Q: What does BEEF-vdW give for B21 W5 [P6₃/m]?
A: The volume per atom is 8.6 Å³/atom.

Q: What does PET-OMat-S (machine-learned potential) give for Li2 Rb1 Se1 Te1 Tl1 [Pm]?
A: The volume per atom is 29.1 Å³/atom.

Task: estimate the GFN1-xTB (tight binding) result for As1 Ga1 In4 P4 [R3m].
Answer: volume per atom 25.8 Å³/atom

Task: estimate the r2SCAN meta-GGA result for As3 Rb1 Zn4 [P4/mmm].
Answer: volume per atom 22.4 Å³/atom
As measured, it has a volume of 22.52 Å³/atom (200 K, diffraction).

Task: estimate the r2SCAN meta-GGA result for Ge3 Li4 [Immm].
Answer: volume per atom 15.4 Å³/atom

Q: What does r2SCAN meta-GGA give for N8 Na2 Ta1 W5 [P6̄m2]?
A: The volume per atom is 10.5 Å³/atom.

Task: estimate the r2SCAN meta-GGA result for Ni2 P2 Y1 Zr1 [P6₃/mmc].
Answer: volume per atom 15.8 Å³/atom

Task: estimate the r2SCAN meta-GGA result for Ni2 Pd1 Sb1 [I4/mmm].
Answer: volume per atom 13.9 Å³/atom

Task: estimate the r2SCAN+U result for Mn2TeO6 [Pbcm].
Answer: volume per atom 10.8 Å³/atom

Task: estimate the BEEF-vdW result for CuGa3As2Te2 [P-4m2].
Answer: volume per atom 26.5 Å³/atom

Task: estimate the MACE-MPA-0 (machine-learned potential) result for Ag1 In4 Ni1 [P4/mmm] (+1.5% isotropic strain within the (001) plane).
Answer: volume per atom 21.6 Å³/atom

Task: estimate the r2SCAN+SOC result for Ca1 Pd1 Sr3 [I4mm].
Answer: volume per atom 44.0 Å³/atom